First-principles data

- V6CoRh (Pm-3): r2SCAN meta-GGA fractional change in magnetic moment per fractional change in volume 15.7, bulk modulus B 221 GPa
- ScTiN (Pnma, no. 62): r2SCAN meta-GGA fractional change in magnetic moment per fractional change in volume 0.03, bulk modulus B 128 GPa
- Zr6MnIn2 (P-62m): r2SCAN meta-GGA fractional change in magnetic moment per fractional change in volume 2.92, bulk modulus B 88.2 GPa
- SrIrO₃ (C2/c, no. 15): r2SCAN meta-GGA fractional change in magnetic moment per fractional change in volume 0.21, bulk modulus B 188 GPa; vs experimental value: SrIrO3 (Pnma): bulk modulus 187.1 GPa
- iron monosilicide (C2/m, no. 12): r2SCAN meta-GGA fractional change in magnetic moment per fractional change in volume 2.10, bulk modulus B 177 GPa; vs experimental value: FeSi (bcc-type cubic): bulk modulus 225 GPa (300 K)
- Co₂Ni₅Pt₅ (C2/m, no. 12): r2SCAN meta-GGA fractional change in magnetic moment per fractional change in volume 0.60, bulk modulus B 231 GPa
- Fe₃Pt (Fm-3m, no. 225): r2SCAN meta-GGA fractional change in magnetic moment per fractional change in volume 0.40
- NbCoIrZn (F-43m, no. 216): r2SCAN meta-GGA fractional change in magnetic moment per fractional change in volume 1.10, bulk modulus B 217 GPa
- Ni₃Pt₄Si (I4/mmm, no. 139): r2SCAN meta-GGA fractional change in magnetic moment per fractional change in volume 2.40, bulk modulus B 231 GPa
- GdCr₂Al₂₀ (Fd-3m, no. 227): r2SCAN meta-GGA fractional change in magnetic moment per fractional change in volume 1.13, bulk modulus B 93.6 GPa
- Ti₃ZnIn₂ (P4/mmm, no. 123): r2SCAN meta-GGA fractional change in magnetic moment per fractional change in volume 1.61, bulk modulus B 105 GPa
- MgTiCu₄ (P4/mmm, no. 123): r2SCAN meta-GGA fractional change in magnetic moment per fractional change in volume 1.50, bulk modulus B 114 GPa
- Hf₃Mn₂Fe₇ (R-3m, no. 166): r2SCAN meta-GGA fractional change in magnetic moment per fractional change in volume 1.37, bulk modulus B 134 GPa
- VMnRuIr (F-43m): r2SCAN meta-GGA fractional change in magnetic moment per fractional change in volume 0.51, bulk modulus B 245 GPa
- NbCo₅Al₄ (P4/mmm, no. 123): r2SCAN meta-GGA fractional change in magnetic moment per fractional change in volume 4.77, bulk modulus B 165 GPa
- V₃Fe₂Al₂ (R-3m, no. 166): r2SCAN meta-GGA fractional change in magnetic moment per fractional change in volume 5.33, bulk modulus B 101 GPa
- Ti₅MoPt₂ (I4/mmm, no. 139): r2SCAN meta-GGA fractional change in magnetic moment per fractional change in volume 2.30, bulk modulus B 171 GPa
- Sc₆SiTe₅ (C2/m, no. 12): r2SCAN meta-GGA fractional change in magnetic moment per fractional change in volume 11.5, bulk modulus B 62.3 GPa
- CoNi6Rh2 (C2/m): r2SCAN meta-GGA fractional change in magnetic moment per fractional change in volume 1.13, bulk modulus B 222 GPa
- Sc₄FeCo (P4/mmm, no. 123): r2SCAN meta-GGA fractional change in magnetic moment per fractional change in volume 1.52, bulk modulus B 67.9 GPa
- EuAl4 (I4/mmm): r2SCAN meta-GGA fractional change in magnetic moment per fractional change in volume -0.06, bulk modulus B 60.3 GPa
- Fe₃Co (P4/mmm, no. 123): r2SCAN meta-GGA fractional change in magnetic moment per fractional change in volume 0.47
- Sc₂Fe₃Ga₄ (Fmmm, no. 69): r2SCAN meta-GGA fractional change in magnetic moment per fractional change in volume 0.87, bulk modulus B 105 GPa
- Fe₃AuAl₄ (P4/mmm, no. 123): r2SCAN meta-GGA fractional change in magnetic moment per fractional change in volume 2.30, bulk modulus B 131 GPa
- Zr2NiAl3 (P63/mmc): r2SCAN meta-GGA fractional change in magnetic moment per fractional change in volume 1.31, bulk modulus B 129 GPa
- Ca8AgZn2 (C2/m): r2SCAN meta-GGA fractional change in magnetic moment per fractional change in volume -0.60, bulk modulus B 23.9 GPa
- YMgCo₄ (F-43m, no. 216): r2SCAN meta-GGA fractional change in magnetic moment per fractional change in volume 0.88, bulk modulus B 120 GPa
- Ti₆InAl₅ (Immm, no. 71): r2SCAN meta-GGA fractional change in magnetic moment per fractional change in volume 20.3, bulk modulus B 109 GPa
- Sc₂Co₂Al (Immm, no. 71): r2SCAN meta-GGA fractional change in magnetic moment per fractional change in volume 3.28, bulk modulus B 112 GPa
- Sc₁₀Sn₃Sb₃ (P-62m, no. 189): r2SCAN meta-GGA fractional change in magnetic moment per fractional change in volume 1.04, bulk modulus B 78.0 GPa
- VFePt₂ (Pmmn, no. 59): r2SCAN meta-GGA fractional change in magnetic moment per fractional change in volume 1.29, bulk modulus B 207 GPa
- Y₂Co₂In₃ (C2/m, no. 12): r2SCAN meta-GGA fractional change in magnetic moment per fractional change in volume 1.24, bulk modulus B 73.1 GPa